| crystal | space group | system | method | remark | result | lab value |
|---|---|---|---|---|---|---|
| beta-Cu2P2O7 | C2/m | - | r2SCAN+U | - | Θ_CW -47 K | Cu2P2O7 (C2/c): Curie-Weiss temperature -61 K (from the magnetic susceptibility, on a powder) |
| LaMg11Pd | C2/m | - | r2SCAN | metallic, and in good metals electrons carry most of the heat | B/G 1.70; longitudinal wave speed c_L 5.31 km s⁻¹; transverse sound velocity 3.05 km s⁻¹; average acoustic velocity 3.39 km s⁻¹; θ_Debye 356 K; minimum lattice thermal conductivity 0.79 W/mK | - |
| LaMnSbO | P4/nmm | - | r2SCAN shifted to the HSE06 gap | - | computed offset of the absorption onset above the band gap 0.23 eV; direct-transition absorption onset at α = 10 × 10⁴ cm⁻¹ 2.35 eV; direct absorption coefficient at 589 nm 4.6 per μm; ideal solar conversion efficiency of a 0.5 micron thick PV cell without phonon-assisted absorption 25.8 % | - |
| Ca₁₁GaP₉ | Iba2, No. 45 | - | r2SCAN shifted to the HSE06 gap | - | n_a(589 nm) 3.37; index of refraction for b-polarized light (589 nm) 3.43; c-axis refractive index at 589 nm 3.44 | - |
| TaNbCo₃Cu | R3m, No. 160 | - | HSE06 | - | lowest zone-centre optic mode frequency (negative when imaginary) -52.07 cm^-1 | - |
| dimagnesium carbide (Mg₂C) | Fm3̄m, No. 225 | Ni-for-Mg substitution (NiMg), growth conditions giving the lowest defect formation energy | r2SCAN with HSE06 band edges | further charges may be stable | defect formation energy with E_F halfway between the VBM and CBM 2.04 eV | - |
| ordered MgSe₀.₆S₀.₄ | R3̄m, No. 166 | - | r2SCAN | - | calculated density 3.63 g/cc; energy relative to competing phases 19 meV atom⁻¹; cohesive energy 3.74 eV per atom | - |
| Ca2InGaF8 | P2/m | - | r2SCAN | - | C44 12.8 GPa; C55 47.7 GPa; C66 5.2 GPa; C15 16.2 GPa; C25 6.6 GPa; C35 19.2 GPa | - |
| NbVO₄ | P2₁/c, No. 14 | - | r2SCAN+U | - | effective electron mass in the c direction 0.54 m_e; effective mass of electrons along the crystallographic b axis 1.4 m_e; effective electron mass along a* 8.2 m_e | - |
| Y₇Mg₂H₁₀ | I4/mmm, No. 139 | - | r2SCAN | - | formation energy per atom -0.64 eV per atom | - |
| Sc₄Ir₇Ge₆ | Im3̄m, No. 229 | - | PBEsol | - | electrical resistivity of a square nanowire 8 nm wide at 300 K 73.9 μΩ·cm | - |
| ordered Sn₀.₄Ge₀.₃Si₀.₃ | Cm, No. 8 | - | optPBE-vdW | - | electronic DOS in a window of about ±0.4 eV centered on the Fermi energy 0.165 states/eV per atom | - |
| Sr2Ir3 | Cmce | - | r2SCAN | - | computed electronic band gap E_g with SOC included 0.00 eV | - |
| NaLuPdO₃ | C2/m, No. 12 | - | r2SCAN | - | convex hull distance ΔE_hull 110 meV atom⁻¹; cohesive energy 5.15 eV per atom; calculated density 7.63 g/cc | - |
| CeY₂H₆ | Immm, No. 71 | - | r2SCAN | - | formation energy per atom -0.75 eV per atom | - |
| SrZn2N2 | P-3m1 | - | TASK | - | computed E_g 1.51 eV | band gap 1.6 eV (powder) |
| Sr₃CaCu₄O₈(001) | Pmmm, No. 47 | SrO termination above CuO and CaO, from the bulk band edges | HSE06 | - | surface ionization energy 3.89 eV | - |
| amorphous Ti0.9Ba0.1O1.63N0.18 on 4H-SiC | - | - | r2SCAN with hybrid band edges | a learned potential made the glass; this method failed a lab check: barrier for electrons | conduction-band edge of Ti₀.₉Ba₀.₁O₁.₆₃N₀.₁₈ above that of 4H-SiC -0.527 eV | - |
| pyroxene-type BiGaO₃ | - | wavelength: 589 | HSE06 | - | HSE06 refractive index at 589 nm 2.14; HSE06 birefringence at 589 nm 0.090 | - |
| CdIn₄Sb₄S | R3m, No. 160 | - | HSE06 | - | computed E_g 0.29 eV | - |
| Sr₂Mg₂Ga | C2/c, No. 15 | - | r2SCAN | - | D(E_F) 0.57 per eV per atom | - |
| Zr4Zn2O | C2/m | (20-3) surface | r2SCAN | - | work function Φ 3.61 eV | - |
| SrZnBr₄ | I4₁/a, No. 88 | - | r2SCAN+rVV10 | - | average Bader volume per Sr atom 19.3 Å3; average Bader volume per Zn atom 12.9 Å3; average Bader volume per Br atom 36.1 Å3 | - |
| Ba3SiS5 | Pnma | - | HSE06 | - | computed smallest direct gap 3.82 eV; computed electronic band gap E_g with SOC included 3.80 eV | - |
| CsBiCdCl₆ | P312, No. 149 | - | r2SCAN | - | r2SCAN band gap before spin-orbit correction 4.54 eV | - |
| AuCuInGaTe2Se2 | P1 | - | PBEsol | - | calculated density 6.677 g/cc; ⟨d_NN⟩ 2.491 Å; unit cell dimension a 6.000 Å; unit cell dimension b 6.002 Å; unit cell dimension c 7.261 Å; average distance between Te and its 4 nearest neighbours 2.669 Å | - |
| Ba₂BiAt | R3̄m, No. 166 | - | r2SCAN+rVV10 | - | CBM effective mass 0.39 m_e | - |
| Cu₃TaTeS₃ | R3m, No. 160 | at T = 300 K | r2SCAN | - | 50% thermal conductivity accumulation frequency at 100 nm grain size 46 cm^-1; 90% thermal conductivity accumulation frequency at 100 nm grain size 65 cm^-1 | - |
| oxygen difluoride (OF₂) | Pnma, No. 62 | - | rev-vdW-DF2 | doubtful: the pseudopotential, basis or grid may have caused an error | harmonic mean of the directional hole effective masses 5.059 m_e | - |
| Rb₂HgC₄N₄ | I4₁/amd, No. 141 | - | HSE06 | - | unit cell dimension a 13.32 Å | - |
| Ag₂InGaSe₄ | I4̄, No. 82 | electron carriers | r2SCAN with spin–orbit coupling | The undoped crystal's own electrons and holes change the coefficient by 10 μV/K or more up to 10¹⁸ per cm³ at 900 K, and the second set's often at heavier doping and lower temperature too. Those values hang on the gap, and on giving electrons and holes the same relaxation time. r2SCAN usually makes a gap too narrow. HSE06 gives these bands a gap of 1.15 eV | (PF/τ)_max (300 K) 1.1 ×10¹⁰ W/(m K² s); (PF/τ)_max (600 K) 3.1 ×10¹⁰ W/(m K² s); (PF/τ)_max (900 K) 5.6 ×10¹⁰ W/(m K² s) | - |
| InGa₇Te₃Se₅ | P3m1, No. 156 | - | PET-OMat-S+D3(BJ) (machine-learned potential) | - | V/N 27.0 A^3/atom | - |